DFT results

K2(IO3)(NO3) in No. 146
functional: r²SCAN
high-frequency dielectric constant ε_∞ (r2SCAN): 2.42

3C-aluminum nitride
functional: PET-OMAD-S (machine-learned potential)
Voigt–Reuss–Hill shear modulus: 114.9 GPa
VRH Young's modulus: 287.8 GPa
elastic stiffness constant C11: 283.2 GPa
elastic stiffness constant C12: 149.3 GPa
elastic stiffness constant C44: 164.9 GPa
largest normal-mode wavenumber at the simulation cell's Brillouin-zone center: 696.4 1/cm
experiment: AlN (P63mc): shear modulus 130.8 GPa, Young's modulus 330 GPa (commercial ceramic)

K3NiSiO5 in P-1
functional: r²SCAN
density ρ: 2.91 g cm⁻³
ΔE vs. competing phases: 87 meV per atom
crystal binding energy relative to isolated atoms: 4.58 eV per atom

WNb2 in P-3m1, +1% biaxial strain in the (0001) plane
functional: PET-OMAD-S (machine-learned potential)
lowest zone-centre optic mode frequency (negative when imaginary): 123.4 1/cm

rock-salt NaCl in Fm-3m
functional: GGA-PBE
electron effective mass: 0.40 m_0

Cs3LaI4Br2 in No. 14
functional: r2SCAN+rVV10
E_f: -1.88 eV per atom

Ta2Ni3S8 in No. 55
functional: r²SCAN
density ρ: 5.37 g cm⁻³
ΔE vs. competing phases: -33 meV per atom
crystal binding energy relative to isolated atoms: 4.99 eV per atom

rhombohedral germanium monotelluride, at 4.5 GPa
functional: GGA-PBEsol
remark: doubtful
α_c at room temperature: 5.295 ppm/°C
experiment: GeTe (R3m) at ambient pressure: linear thermal expansion coefficient 23 10⁻⁶/K (298 K)

Li2MgSiS4 in No. 7
functional: r²SCAN
density ρ: 1.99 g cm⁻³
ΔE vs. competing phases: -8 meV per atom
crystal binding energy relative to isolated atoms: 4.01 eV per atom

NiZnGe in No. 127
functional: r²SCAN
total magnetic moment per atom: 0.00 μ_B/atom

tribarium silicate in No. 140
functional: r²SCAN
volume: 16.7 A^3/atom
experiment: volume 16.62 Å³/atom (diffraction)

CaScNi2As2 in No. 194
functional: r²SCAN
total magnetic moment per atom: 0.00 μ_B/atom

UPtGa in No. 189
functional: r²SCAN
E_f: -0.85 eV per atom

t-zirconium dioxide, [110] axis strained uniaxially by +2%
functional: GGA-PBEsol
mean ε_trans: -0.370 %

Lu2HfN3Br in No. 166
functional: r2SCAN+rVV10
E_f: -1.99 eV per atom

Sm2S2IBr in Pc
functional: GGA-PBE
volume: 29.1 A^3/atom